Measured properties

formula & method & unit-cell volume [Å³] \\
\hline
Ga2Sm3 (Ga2Gd3 type, I4/mcm, 80 atoms per cell) & experiment & 2080 \\
Cs3Sb2Cl9 (P-3m1, Z = 1) & experiment & 472 \\